Q: What does r2SCAN give for AuGaO₂ (space group R3̄m, rhombohedral)?
A: The compression modulus is 179 GPa.

Q: What does B3LYP, Reuss's bound, as under hydrostatic pressure give for BiMn₂O₅ (space group Pbam, orthorhombic)?
A: The compression modulus is 119 GPa.
As measured, it has a bulk modulus of 138 GPa (synchrotron powder XRD in diamond anvil cell).